Crystal	Space group	Case	expt.	Theory	Remark	Result
OSeTe	P21/m	(001) surface plane, outermost layer Se, subsurface Te	-	r2SCAN+rVV10	-	outer atoms move out from slab middle (Se) 0.06 Å
cubic BaSnO3(100)/cubic Cu3NbSe4(100)	-	-	-	r2SCAN+rVV10 with HSE06 band edges	-	valence offset (film less substrate) -0.609 eV; conduction offset (film less substrate) -0.173 eV
sodium copper palladium chloride (NaCu2PdCl6)	R-3	-	-	HSE06	-	calculated gap of one spin 2.24 eV
cubic Pd3Sn(111) grown on cubic LaS(100)	-	-	-	r2SCAN+rVV10	-	work of separation 1.90 J/m²; shortest distance across 2.72 Å; contact potential 2.71 eV
GeO4Ti	Cmmm	(010) surface plane	-	r2SCAN+rVV10	-	surface semilocal ionisation energy 7.80 eV; surface semilocal electron affinity 6.09 eV
Sc2PtCuAl4 intermetallic	Amm2	-	-	PET-MAD-S 1.6 (machine-learned potential)	-	lowest optical phonon at the zone centre (negative if imaginary) 119.1 cm⁻¹
KNbSe2	P63/mmc	-	-	r2SCAN+rVV10	-	density 5.34 g/cm³; energy above competing phases 10 meV/atom; cohesive energy 4.47 eV/atom
titanium niobium carbide (Ti4NbC4)	C2/m	-	-	r2SCAN	-	shear modulus 160 GPa; Young's modulus 385 GPa
Sr2Y2AgAuSe6	Amm2	-	-	HSE06	-	calculated band gap 2.14 eV
K2WOF6	Cm	-	-	r2SCAN+U+rVV10	-	net moment 0.00 μB/atom
Cs2KRh(CN)6	P21/c	electrons	-	r2SCAN + spin-orbit coupling	The electrons are so heavy that they may hop rather than move in bands, which the calculation assumes	Seebeck coefficient at 300 K (doping 1e+18 per cm³) -752 μV/K; Seebeck coefficient at 300 K (doping 1e+19 per cm³) -554 μV/K; Seebeck coefficient at 300 K (doping 1e+20 per cm³) -355 μV/K; Seebeck coefficient at 300 K (doping 1e+21 per cm³) -150 μV/K
SrNiSn3	I4mm	-	volume 24.44 Å³/atom (diffraction)	r2SCAN	-	volume 24.6 Å³/atom
CaBi2Cu2O4Te2	I4/mmm	-	-	r2SCAN+rVV10	-	states at Fermi level with spin-orbit coupling 0.26 per eV per atom
Li2MnO7P2	P21/c	-	-	r2SCAN+U	-	energy of formation -2.55 eV/atom
cesium rubidium vanadium oxide (Cs2RbVO4)	P21/m	-	-	r2SCAN shifted to the HSE06 gap	-	refractive index at long wavelengths 1.74; electronic permittivity 3.03; refractive index at 589 nm 1.77; birefringence at long wavelengths 0.021; birefringence at 589 nm 0.023; Abbe number 35
TaIr3 on CdZnTe2(110)	-	-	-	r2SCAN	-	interface energy 1.81 J/m²
delafossite CuGaO2	R-3m	-	-	r2SCAN	-	highest polar longitudinal frequency 755 cm-1
barium calcium platinum oxide (Ba3CaPt2O9)	C2/c	-	-	r2SCAN	-	mean Bader basin volume (Ba) 23.5 Å³; mean Bader basin volume (Ca) 10.5 Å³; mean Bader basin volume (Pt) 11.5 Å³; mean Bader basin volume (O) 13.4 Å³
Cd3Te2Se	Cc	at 300 K	-	r2SCAN+rVV10	-	lattice thermal conductivity within one 100 nm grain (a) 1.7 W/(m K); lattice thermal conductivity within one 100 nm grain (b) 1.6 W/(m K); lattice thermal conductivity within one 100 nm grain (c) 1.7 W/(m K)
AgAl3O12Si3Tl2	Cc	temperature: 300	-	Boltzmann equation in r2SCAN	-	mean lattice thermal conductivity at 300 K by the Boltzmann equation in r2SCAN 1.05 W/(m K); lattice thermal conductivity in its worst direction at 300 K by the Boltzmann equation in r2SCAN 0.99 W/(m K); ratio of the best direction's lattice thermal conductivity to the worst's at 300 K by the Boltzmann equation in r2SCAN 1.12; mean width of the phonons, as a share of their frequency, in r2SCAN at 300 K 3.7 %; share of the lattice thermal conductivity that is tunnelling between modes at 300 K by the Boltzmann equation in r2SCAN 46.20 %
GeF2	P212121	holes	-	HSE06 + spin-orbit coupling	-	Seebeck coefficient at 600 K (doping 1e+18 per cm³) 679 μV/K; Seebeck coefficient at 600 K (doping 1e+19 per cm³) 481 μV/K; Seebeck coefficient at 600 K (doping 1e+20 per cm³) 286 μV/K; Seebeck coefficient at 600 K (doping 1e+21 per cm³) 117 μV/K
vanadium selenide (VSe4)	C2/c	-	-	r2SCAN+rVV10	-	net moment 0.00 μB/atom
titanium oxide (TiO2)	P321	-	TiO2 (rutile, P42/mnm): bulk modulus 203 GPa (isothermal, pressure derivative assumed 4, static compression)	PBEsol	-	bulk modulus 214 GPa
rubidium lithium zinc fluoride (Rb4LiZn3F12)	Im-3m	-	-	r2SCAN	-	site moments (Zn) 0.12 μB
Al2B2NP3	P3m1	+1% strain along [11-20], no Poisson relaxation	-	r2SCAN	-	energy relative to the unstrained cell 1.019 meV/atom; uniaxial stress, positive in tension 2.615 GPa
monoclinic HfO2	-	complex of a vacancy on the O sublattice and Sn at the Hf position	-	PBE0	-	binding energy (positive if they attract) (Sn_Hf(0) + v_O(+2) → Sn_Hf–v_O(+2)) 0.38 eV; binding energy (positive if they attract) (Sn_Hf(0) + v_O(0) → Sn_Hf–v_O(0)) 1.99 eV; binding energy (positive if they attract) (Sn_Hf(-1) + v_O(0) → Sn_Hf–v_O(-1)) 2.09 eV; binding energy (positive if they attract) (Sn_Hf(-2) + v_O(0) → Sn_Hf–v_O(-2)) 1.33 eV
ordered CdS0.5Se0.25Te0.25	R3m	under uniaxial strain of +1.5% in the [1-100] direction	-	r2SCAN0+SOC	-	volume 28.3 Å³/atom
I41/amd BaCu2O2(100) on R-3m Al4C3(0001)	-	-	-	r2SCAN+rVV10 with HSE06 band edges	-	valence offset (film less substrate) -0.598 eV; conduction offset (film less substrate) -0.156 eV
Ni-diopside (CaNiO6Si2)	-	(010) surface plane, outermost layer half a layer of O, subsurface Ca	-	r2SCAN+U	-	filled surface states above valence top 0.20 eV; empty surface states below conduction bottom 1.22 eV; tensile surface stress averaged over directions 1.1 N/m
Ca3Se2Te	P-3m1	-	-	N12	-	energy of formation -1.70 eV/atom
CaO13P3Sb3	P21/m	-	-	r2SCAN	-	electrons per atom (filled shells, O 2p) 5.0; band centre from the valence band top (filled shells, O 2p) -4.51 eV
gold oxide (Au2O3)	Fdd2	Cl at the O position, site at 0 0 0.06, multiplicity 8, Wyckoff letter a	-	r2SCAN with HSE06 band edges	-	emission width at 300 K (hole capture at charge 0) 0.21 eV